## GdSnAl3 (I4mm), on the lattice of GdGaAl3
SevenNet-l3i5 (machine-learned potential) results
lowest optical phonon at the zone centre (negative if imaginary): -52.53 cm⁻¹

## K3Li2Nb5O15 (P4/mbm), -1.5% biaxial strain in the (110) plane
r2SCAN results
volume: 12.5 Å³/atom

## F-43m ZnSe(110) on I-42d CuAlSe2(110)
r2SCAN+rVV10 with HSE06 band edges results
valence offset (film less substrate): -0.48 eV

## B1 SmTe, valence configuration includes 4f
PBEsol results
bulk modulus: 42 GPa
observed: bulk modulus 40 GPa

## melt-quenched amorphous aluminum lanthanum silicon oxide (La/(Al+La+Si) = 0.33, Si/(Al+La+Si) = 0.09)
a learned potential results
density: 4.197 g/cm³
number density: 72.505 atoms/nm³
mean coordination of the cations: 5.164

## skutterudite Ru₄PrP₁₂
BLYP results
bulk modulus: 135 GPa
observed: bulk modulus 207 GPa (give or take 12, at room temperature, by x-ray diffraction under pressure, on a powder)

## C15H16ClCuN3O2 (P-1)
r2SCAN+rVV10 results
volume: 9.4 Å³/atom

## BaLaKF₆ (P6̄, no. 174), keeping the KLaPbF₆ lattice
PET-MAD-S 1.6 (machine-learned potential) results
remark: without LO-TO splitting
highest zone-center phonon: 415 cm-1

## ZnAu₂La₃ (Cmmm, no. 65)
r2SCAN results
states at Fermi level with spin-orbit coupling: 0.68 per eV per atom

## Pt₄PdB (C2/c, no. 15)
r2SCAN results
formation energy: -0.15 eV/atom

## HfZr3N4 (R-3m)
r2SCAN results
states at Fermi level with spin-orbit coupling: 0.30 per eV per atom
cohesive energy with spin-orbit coupling: 7.17 eV/atom

## PuCs₄Br₆ (Cmce, no. 64)
r2SCAN+U results
mean Bader basin volume (Cs): 40.2 Å³
mean Bader basin volume (Pu): 24.9 Å³
mean Bader basin volume (Br): 44.7 Å³